First-principles data

r2SCAN+rVV10 run on GeSbTe₃ (space group R3̄, rhombohedral), neutral missing Sb atom, Sb-rich finished: unrelaxed formation energy = 1.51 eV
r2SCAN+rVV10 run on amorphous SiBaOxNy (Si:Ba = 86:14, O:N = 43:57) (remark: a learned potential made the glass) finished: density = 3.282 g/cm³, Young's modulus = 128.782 GPa, mean coordination of the cations = 4.543, mean bond length = 2.016 Å, formation energy = -1.884 eV/atom
PBEsol+DMFT run on TaFeRhZn (space group F4̄3m, cubic), (110) facet, 6.4 Å film finished: calculated band gap = 0.00 eV
MEAM (force field) run on Fe₈Co (space group I4/mmm, tetragonal), (100) facet, 8.4 Å film finished: surface energy = 2.48 J/m²
MACE-MPA-0 (machine-learned potential) run on Sc₃InAl₄N₈ (space group Pm, monoclinic) finished: shear modulus (Hill average) = 63.07 GPa, Young's modulus (Hill average) = 166.2 GPa, Poisson's ratio (Hill average) = 0.318
r2SCAN meta-GGA run on VFe6Co (space group P4/mmm) finished: states at the Fermi level = 0.36 per eV per atom
r2SCAN meta-GGA run on Ti₃NbC₄ (space group Cmmm, orthorhombic) finished: reflectance (450 nm) = 46 %, reflectance (550 nm) = 45 %, reflectance (633 nm) = 43 %, reflectance (650 nm) = 42 %
r2SCAN meta-GGA run on SmPtSn (space group Pnma) finished: states at the Fermi level per eV per atom of its element (Sm 5d) = 0.61, states at the Fermi level per eV per atom of its element (Pt 5d) = 0.23, states at the Fermi level per eV per atom of its element (Sn 5s) = 0.033, states at the Fermi level per eV per atom of its element (Sn 5p) = 0.42
r2SCAN meta-GGA run on BaEu (space group P4/nmm, tetragonal) finished: states at the Fermi level = 0.83 per eV per atom
r2SCAN meta-GGA run on TiNiCu₂ (space group F4̄3m, cubic) finished: colour CIELAB (L*) = 79, colour CIELAB (a*) = 3, colour CIELAB (b*) = 5, colour CIELAB (C*) = 6
r2SCAN+rVV10 run on 1L-MoTeS/1L-PtSeTe (remark: unreliable, as it has next to no gap) finished: binding energy = 16.7 meV/Å², spacing = 3.49 Å, interface dipole = 0.259 eV
r2SCAN meta-GGA run on Nb₃V (space group Fm3̄m, cubic) finished: nearest neighbours (Nb–Nb) = 2.82 Å, nearest neighbours (Nb–V) = 2.82 Å
r2SCAN meta-GGA run on TlErS₂ (space group R3̄m, rhombohedral) finished: volume = 25.6 Å³ per atom; vs experiment: volume 25.43 Å³/atom (diffraction)
r2SCAN+rVV10 run on Na₂Mn₂USe₆ (space group C2/m, monoclinic) finished: states at the Fermi level = 0.18 per eV per atom
r2SCAN+U run on LiTl₃Mn₂Cl₉ (space group P3̄m1, trigonal) finished: calculated band gap = 0.00 eV
r2SCAN meta-GGA run on AcP₃O₉ (space group C222₁, orthorhombic) finished: nearest neighbours (P–O) = 1.48 Å, nearest neighbours (Ac–O) = 2.51 Å